Calculated properties

Task: estimate the r2SCAN+rVV10 result for a-Hf<sub>0.55</sub>Ba<sub>0.39</sub>La<sub>0.06</sub>O<sub>1.58</sub> (remark: a learned potential made the glass).
Answer: density 7.30 g/cm³

Q: What does r2SCAN+rVV10 give for monoclinic Sr<sub>2</sub>LaYS<sub>4</sub> (P2/m)?
A: The states at the Fermi level per eV per atom of its element (Sr 4d) is 0.34, the states at the Fermi level per eV per atom of its element (La 5d) is 0.93, the states at the Fermi level per eV per atom of its element (La 4f) is 0.15, the states at the Fermi level per eV per atom of its element (Y 4d) is 0.90 and the states at the Fermi level per eV per atom of its element (S 3p) is 0.060.

Task: estimate the r2SCAN shifted to the HSE06 gap result for CsRb2KAu4 (R-3m).
Answer: refractive index at long wavelengths 2.56, electronic permittivity 6.53, refractive index at 589 nm 3.34, birefringence at long wavelengths 0.007, birefringence at 589 nm 0.017 and onset of direct absorption at 1 per μm 1.74 eV

Task: estimate the r2SCAN result for trigonal TiSnGeO<sub>6</sub> (P-31c).
Answer: energy above hull 63 meV/atom, cohesive energy 5.48 eV/atom, density 5.91 g/cm³ and formation energy with spin-orbit coupling -2.272 eV/atom

Q: What does CCSD(T) embedded in RPA+ give for diffusion of Si-site P via Si vacancies in silicon carbide (3C, q=0, unpaired electrons: 1) (remark: The program warned of lost_moment; The region's orbitals weren't clearly set apart from the rest in both structures, so the two regions may not be alike; this method missed its lab check)?
A: The migration barrier (in all three dimensions) is 5.31 eV.

Task: estimate the SCAN result for tetragonal Rh<sub>2</sub>PdAuNi<sub>4</sub>Ge<sub>4</sub> (I4mm) (remark: doubtful: it includes the strain energy of another functional's geometry).
Answer: formation energy -0.41 eV/atom

Q: What does r2SCAN give for argutite (germania)?
A: The electronic permittivity by r2SCAN is 4.03.
Experiment gives it an electronic permittivity of 4.4 (along c).

Task: estimate the HSE06 result for monoclinic Ca<sub>2</sub>ZnCdSi<sub>2</sub> (C2/m).
Answer: computed band gap 0.00 eV